Simulation summary

Formula & Space group & System & experiment & Method & Calculated band gap [eV] \\
\hline
Al$_5$Co$_3$Be$_4$O$_{16}$ & Pm, no. 6 & - & - & r2SCAN+U & 2.82 \\
SnGeCSi5 & P222 & +3% uniaxial strain along [001], other dimensions held & - & SCAN & 0.00 \\
PaK$_3$Se$_8$ & I-42m, no. 121 & - & - & r2SCAN+rVV10 & 1.39 \\
HfPdAgIn & F-43m & - & - & r²SCAN & 0.00 \\
K2BeO2 & P21/c & - & - & HSE & 4.64 \\
InGa2Sb3 & Cc & - & - & HSE & 0.65 \\
TcRb$_3$O$_4$ & I-42m, no. 121 & - & - & rSCAN & 1.02 \\
ordered YZrGe$_{0.5}$Si$_{0.5}$ & P4mm, no. 99 & - & - & LDA & 0.00 \\
cubic boron monophosphide & - & - & band gap = 2.0 eV (adamantine, 300 K) & DD-RSH-CAM & 1.95 \\
Cu$_8$Pb$_3$SrO$_8$ & P-1, no. 2 & - & - & r2SCAN+U & 1.57 \\
LiGeTaO$_5$ & C2/c, no. 15 & - & - & r²SCAN & 4.37 \\
CaYS2 & - & (110) film, about 11 Å thick ({100} on the underlying cubic axes), with Ba for the outermost Ca & - & SOGGA & 0.00 \\
AgNa$_4$Cl$_5$ & R-3m, no. 166 & - & - & HSE & 4.56 \\
As$_2$SeOBr$_2$ & Pm, no. 6 & - & - & rVV10 & 1.03 \\
lithium hexachlorohafnate (Li$_2$HfCl$_6$) & P-31m, no. 162 & on the lattice of Li2HfBr6 & - & HSE06+D3 & 5.62 \\
In$_6$MgCa$_2$ & P-3m1, no. 164 & - & - & r²SCAN & 0.00 \\
YPt2CuGa & I-4m2 & - & - & r²SCAN & 0.00 \\
AgIrCu$_2$ & Pmmm, no. 47 & - & - & HSE & 0.00 \\
CuCdCa$_2$O$_4$ & Cmmm, no. 65 & - & - & AM05 & 0.00 \\
Rb$_2$SiSeS$_2$ & C2/m, no. 12 & - & - & HSE & 3.51 \\
ZnYRbS$_3$ & Cmcm, no. 63 & - & - & HSE & 3.64 \\
IrAcP & P2$_1$3, no. 198 & - & - & HSE & 0.00 \\
C$_{11}$H$_6$Cl$_2$FN & P-1, no. 2 & - & - & HSE & 4.20 \\
Ni$_2$Co$_2$IrSi$_{10}$ & R3m, no. 160 & - & - & GGA-PBEsol & 0.00 \\
MgInBr3 & Pnma & (010) surface, 7.8 Å film & - & HSE & 4.06 \\
VMg$_3$O$_4$ & Cmmm, no. 65 & - & - & HSE & 3.26 \\
C$_{22}$H$_{10}$Cl$_4$N$_2$ & P-1, no. 2 & at 1.5 GPa & - & GW (G0W0 from r2SCAN) & 3.09 \\
Cd$_3$BeTe$_4$ & P3m1, no. 156 & - & - & GGA-PBEsol & 0.96 \\
Cr$_2$AgS$_4$ & Fd-3m, no. 227 & - & - & r²SCAN & 0.00 \\
Rb$_3$As$_2$Br$_6$Cl$_3$ & P-3m1, no. 164 & - & - & HSE & 2.61 \\
Al$_2$PbMn & I4/mmm, no. 139 & - & - & HISS & 0.00 \\
nickel orthovanadate (Ni$_3$V$_2$O$_8$) & P-1, no. 2 & - & Ni3V2O8 (Kagome staircase, Cmce): band gap = 2.29 eV (single crystal, 300 K, optical absorption) & evGW0@r2SCAN & 2.88 \\